First-principles data

## BiInSe (R-3m)
r2SCAN+rVV10 results
volume per atom: 32.2 A^3/atom

## Rh2O3 (R-3c), +1% biaxial strain in the (0001) plane
DFT (PBE) results
volume per atom: 10.9 A^3/atom

## Th3B2C3 (P2/m)
r2SCAN meta-GGA results
volume per atom: 16.2 A^3/atom

## SnPO3F (Cc)
DFT (PBEsol) results
volume per atom: 17.0 A^3/atom
measured: SnPO3F (P21/c): volume = 14.88 Å³/atom (diffraction)

## Heusler LuNi2Sn (Fm-3m)
r2SCAN meta-GGA results
volume per atom: 15.9 A^3/atom
measured: volume = 15.97 Å³/atom (diffraction)

## NaCl-type BaS, at 6 GPa
MACE-MPA-0 (machine-learned potential) results
volume per atom: 30.2 A^3/atom
measured: BaS (Fm-3m) at ambient pressure: volume = 32.58 Å³/atom (diffraction)

## TiIrAl (I4mm)
DFT (PBE) results
volume per atom: 15.1 A^3/atom

## RaLaCuSe3 (Cmcm)
r2SCAN meta-GGA results
volume per atom: 29.0 A^3/atom